ZnTe by revPBE => bulk modulus 39 GPa; vs experiment: bulk modulus = 51 GPa (cubic ZnS type, mean cation polyhedral modulus, equals crystal's by symmetry)
Ba2SnGeTe5 in Cmc21, no. 36 by r²SCAN+rVV10 => formation energy -1.03 eV per atom
Cu5O4(PO4)2 in P-1 by r2SCAN => volume 10.8 Å³ per atom; vs experiment: Cu5O4(PO4)2 (P21/c): volume = 11.51 Å³/atom (diffraction)
WIrCuAl3 in P2/m, no. 10 by PBEsol => calculated band gap 0.00 eV
Zr3Ni7As4 in C2/m, no. 12 by HSE06 => calculated band gap 0.00 eV
Y2NiRhAl4 in Amm2, no. 38 by r2SCAN => volume 18.3 Å³ per atom
Y3GaN2 in P63/mmc, no. 194 by r²SCAN, harmonic => lowest optical phonon at Γ (negative if imaginary) by r2SCAN 48 cm⁻¹, highest phonon at Γ without the LO shift by r2SCAN 488 cm⁻¹, lowest phonon among the waves that double the cell (negative if imaginary) by r2SCAN -60 cm⁻¹, most imaginary phonon (negative, or 0 if there is none) by r2SCAN -60 cm⁻¹, top of the phonon spectrum by r2SCAN 493 cm⁻¹
Y2ZnSi3 in Fddd, no. 70, (011)-oriented surface by r2SCAN => work function 4.14 eV
tetragonal BiOI, at the r2SCAN+rVV10 geometry by CAM-B3LYP => calculated least direct gap 5.19 eV; vs experiment: smallest direct gap = 1.94 eV (298 K, optical absorption)
MnN2S2 in P-1, no. 2 by r²SCAN+rVV10 => formation energy -0.48 eV per atom
Cu3Sn(PO4)4 in Pm, no. 6, (100)-oriented surface, terminated by 3 O, with O beneath by r2SCAN => work function 7.41 eV
BaPtAs2 in Cmcm, no. 63 by PET-OMat-S (machine-learned potential) => volume 24.1 Å³ per atom
cubic perovskite SrFeO3 in Pm-3m, -1% biaxial strain in the (001) plane by HLE17 => density of states within about 0.2 eV of the Fermi level 0.190 states/eV per atom, spin polarisation near the Fermi level 13.02 %, largest spin moment on one atom 3.396 μB; vs experiment: unstrained SrFeO3 (cubic perovskite, Pm-3m): ordered moment = 2.7 μB (for Fe, 77 K, stoichiometric, helical order)
ScZr11 in P6/mmm, no. 191 by r2SCAN => plasma frequency 2.38 eV, rms Fermi velocity 2.41 ×10⁵ m/s, resistivity times mean free path 22.9 ×10⁻¹⁶ Ω m², lowest plasma frequency 2.25 eV, highest plasma frequency 2.60 eV, resistivity times mean free path along best axis 21.3 ×10⁻¹⁶ Ω m²
β-FeB in Pnma, no. 62 by r2SCAN => density of states within about 0.2 eV of the Fermi level 0.528 states/eV per atom, spin polarisation near the Fermi level -43.32 %, shear modulus (Hill average) 159.3 GPa, Young's modulus (Hill average) 387.5 GPa, largest spin moment on one atom 2.180 μB, Poisson's ratio (Hill average) 0.216; vs experiment: Young's modulus = 588.4 GPa (orthorhombic), ordered moment = 1.1 μB (for Fe, 4 K, magnetisation), Poisson's ratio = 0.15
Ga5P3Se3 in Pmm2, at 600 K by r2SCAN => median speed (heat carriers along the best direction) 1.8 km/s, median lifetime (heat carriers along the best direction) 15 ps
ZnBeS2 in P-4m2, no. 115, hole-type charge carriers by HSE06 + SOC => highest power factor over relaxation time (300 K) 9.7 ×10¹⁰ W/(m K² s), highest power factor over relaxation time (600 K) 34 ×10¹⁰ W/(m K² s), highest power factor over relaxation time (900 K) 69 ×10¹⁰ W/(m K² s)
Zr4O5N in P-42m, no. 111 by r2SCAN => formation energy -3.10 eV per atom
Ti5Si3 in I4/mcm, no. 140 by r2SCAN (remark: without LO-TO splitting) => highest zone-center phonon 455 cm⁻¹
LaSeCl in F-43m by PBEsol => refractive index at 193 nm 1.984, extinction coefficient at 193 nm 1.625, long-wavelength refractive index (mean over directions) 2.421, birefringence (extraordinary less ordinary index) 0.000
GaSi64 in P-43m, no. 215, (100)-oriented surface, terminated by 8 Si, with 8 Si, 8 Si, 8 Si, 8 Si, 8 Si and GaSi8 beneath and, on the other side, terminated by 8 Si, with GaSi8 beneath by r2SCAN => mean surface energy 1.35 J/m², mean tensile surface stress averaged over directions 0.8 N/m
Y4ZnTe3 in Cmmm by PBEsol + SOC => plasma energy (a) 2.8 eV, plasma energy (b) 2.4 eV, plasma energy (c) 2.2 eV
CH6GeI3N3 in P21/c, no. 14 by r²SCAN+rVV10 => electrons per atom (filled shells, Ge 4s) 2.0, band centre from the valence band top (filled shells, Ge 4s) -6.47 eV, electrons per atom (filled shells, Ge 4p) 1.6, band centre from the valence band top (filled shells, Ge 4p) -2.94 eV, electrons per atom (filled shells, C 2p) 1.8, band centre from the valence band top (filled shells, C 2p) -7.77 eV
Cr3N in C2221, no. 20 by r2SCAN => log moment slope with log volume 1.39, hydrostatic bulk modulus 125 GPa